Calculated properties

HSE run on RbMnHP3O10 (space group C2/c) finished: calculated band-gap energy = 2.62 eV
HSE run on CsCaErCl6 (space group #149) (remark: 4f levels left out) finished: calculated band-gap energy = 7.11 eV
r²SCAN run on BaScAgTeSe2 (space group #36) finished: calculated band-gap energy = 1.16 eV
HSE run on Ca2FeTeO6 (space group P-1) finished: calculated band-gap energy = 2.29 eV
HSE run on Ca4Cu3Zn (space group #25) finished: calculated band-gap energy = 0.00 eV
HSE run on GaB3N4 (space group Pm), on the lattice of ScB3N4 finished: calculated band-gap energy = 2.82 eV
GGA-PBEsol run on Cr2NiPt5 (space group #139) finished: calculated band-gap energy = 0.00 eV
HSE run on Ge2STe (space group P21/m) finished: calculated band-gap energy = 0.80 eV
HSE run on Ba4HfS6 (space group R-3c) finished: calculated band-gap energy = 3.01 eV
r²SCAN run on ordered Cd0.25Hg0.25Zn0.5S (space group #121) finished: calculated band-gap energy = 1.40 eV
MS0 run on chromous oxide (space group #131), on the lattice of CuO finished: calculated band-gap energy = 0.00 eV
r²SCAN run on orthorhombic MgSiN2 (space group Pna21), at 6 GPa finished: calculated band-gap energy = 5.09 eV [lab value: MgSiN2 (wurtzite-type superstructure, orthorhombic, Pna21) at ambient pressure: band gap 5.6 eV (powder, X-ray absorption and emission spectroscopy)]
HSE run on Ce2PuO4Se (space group #123) finished: calculated band-gap energy = 1.24 eV
HSEsol run on W6GeSi2 (space group #189) finished: calculated band-gap energy = 0.00 eV
r²SCANh run on Li5Sc4TiIr4InSn5 (space group #82) finished: calculated band-gap energy = 1.29 eV
HSE run on ordered CdS0.2Se0.2Te0.6 (space group #160), +1.6% uniaxial strain along [0001] finished: calculated band-gap energy = 0.91 eV
HSE run on NdFeO3 (space group Pnma) (remark: 4f levels left out) finished: calculated band-gap energy = 3.64 eV [lab value: optical gap 2.06 eV (orthorhombic)]
HSEsol run on GePb3C3Sn (space group #8) finished: calculated band-gap energy = 0.00 eV
HSE run on C7H5ClN2O3 (space group #14) finished: calculated band-gap energy = 3.55 eV
HSE run on GdBiO3 (space group #8) finished: calculated band-gap energy = 4.13 eV [lab value: GdBiO3 (fluorite-type cubic, Fm-3m): band gap 2.25 eV (powder, UV-Vis diffuse reflectance)]
HSE run on Na3HTe (space group #194) finished: calculated band-gap energy = 3.43 eV
GGA-PBEsol run on YPtSb (space group F-43m) finished: calculated band-gap energy = 0.35 eV [lab value: band gap 0.16 eV (high-temperature resistivity)]
HSE run on K2Na2US4 (space group #12) finished: calculated band-gap energy = 2.87 eV
r²SCAN run on CaCoPN (space group #129) finished: calculated band-gap energy = 0.00 eV